Q: What does r2SCAN give for NaBaPO<sub>4</sub> (P3m1)?
A: The average Bader charge of Na is 0.90 e, the average Bader charge of Ba is 1.65 e, the average Bader charge of P is 3.85 e and the average Bader charge of O is -1.60 e.

Task: estimate the PBEsol result for lithium gallium ditelluride (LiGaTe<sub>2</sub>) (I4/mcm) (remark: without LO-TO splitting).
Answer: top zone-centre optical mode 232 1/cm
In experiments on LiGaTe2 (I-42d), the highest zone-centre phonon is 340 cm⁻¹ (Raman and infrared spectra).

Task: estimate the r2SCAN result for NbRuB (P-62m).
Answer: partial DOS of Nb 4d states at E<sub>F</sub> per eV and Nb atom 0.69, partial DOS of Ru 4d states at E<sub>F</sub> per eV and Ru atom 0.72 and partial DOS of B 2p states at E<sub>F</sub> per eV and B atom 0.17

Task: estimate the r2SCAN result for PuPd5Al2 (I4/mmm).
Answer: electric field gradient V<sub>zz</sub> at Al -0.48 ×10²¹ V/m², Al-site field-gradient asymmetry parameter 0.01, magnitude of e²qQ/h at the Al site 1.69 MHz and highest NQR transition frequency for Al 0.507 MHz

Task: estimate the r2SCAN result for CrPt<sub>4</sub>Au<sub>3</sub> (I4/mmm).
Answer: DOS within ~0.2 eV of E<sub>F</sub> 0.604 states/eV per atom, spin polarization P close to the Fermi level 30.19 % and largest on-site spin moment 3.355 μB

Q: What does r2SCAN give for Pt12AgZn3 (P4/mmm)?
A: The number of electrons in occupied 5d states per Pt atom is 9.0, the Pt 5d-band center vs. E<sub>F</sub> (occupied states) is -3.30 eV, the number of electrons in occupied 4d states per Ag atom is 9.8, the Ag 4d-band center vs. E<sub>F</sub> (occupied states) is -4.64 eV, the number of electrons in occupied 3d states per Zn atom is 10 and the Zn 3d-band center vs. E<sub>F</sub> (occupied states) is -7.20 eV.

Task: estimate the r2SCAN+rVV10 result for SrAu2SiS4 (I222).
Answer: C<sub>44</sub> 5.7 GPa, C<sub>55</sub> 15.1 GPa and C<sub>66</sub> 10.1 GPa

Task: estimate the r2SCAN+rVV10 result for Hf(0001) deposited on BiOI(001).
Answer: shortest film–substrate distance 2.95 angstrom

Task: estimate the rev-vdW-DF2 result for NbCr2Se5S (Cm) (+1% uniaxial strain along [010], other dimensions held).
Answer: average nearest-neighbour interatomic distance 2.448 angstrom, min. Se–1NN distance 2.467 angstrom and maximum distance from Se to its first-shell neighbors 2.610 angstrom

Task: estimate the r2SCAN result for Ni<sub>2</sub>AuGe<sub>4</sub> (R-3m).
Answer: electronic DOS at the Fermi energy 0.32 per eV per atom

Q: What does r2SCAN give for Fe<sub>4</sub>Ga (I4/m)?
A: The net spin moment is 2.1 μ_B/atom.

Task: estimate the r2SCAN result for UMn4P2 (P42/mnm).
Answer: C<sub>11</sub> 152 GPa, C<sub>12</sub> 27.5 GPa, C<sub>13</sub> 60.2 GPa, C<sub>33</sub> 192 GPa, C<sub>44</sub> 75.2 GPa and C<sub>66</sub> 74.4 GPa

Q: What does HSE06 with r2SCAN's spin-orbit shift give for a bilayer with PtTeS on top of PtTe<sub>2</sub> (remark: unreliable, as it has next to no gap)?
A: The calculated band gap E<sub>g</sub> of PtTe<sub>2</sub> is 0.646 eV and the calculated band gap E<sub>g</sub> of PtTeS is 1.230 eV.

Q: What does r2SCAN shifted to the HSE06 gap give for YCuS<sub>2</sub> (P3m1)?
A: The calculated excess of the optical onset over the energy gap is 0.69 eV, the lowest photon energy with direct absorption coefficient α<sub>dir</sub> ≥ 10 μm⁻¹ is 3.12 eV, the absorption coefficient at 589 nm from direct transitions is 0.00 per μm and the ideal solar cell efficiency η (thickness L = 0.5 μm, direct absorption) is 3.0 %.

Q: What does r2SCAN+rVV10 give for amorphous Al<sub>21.4</sub>Ti<sub>15.5</sub>O<sub>63.1</sub> (remark: a learned potential made the glass; this method failed its lab check; its conductivities tend to be low)?
A: The κ<sub>AF</sub> at 600 K is 1.69 W/m-K.

Task: estimate the LDA result for scandium sesquiselenide (Sc<sub>2</sub>Se<sub>3</sub>) (R-3).
Answer: V/N 23 Å^3/atom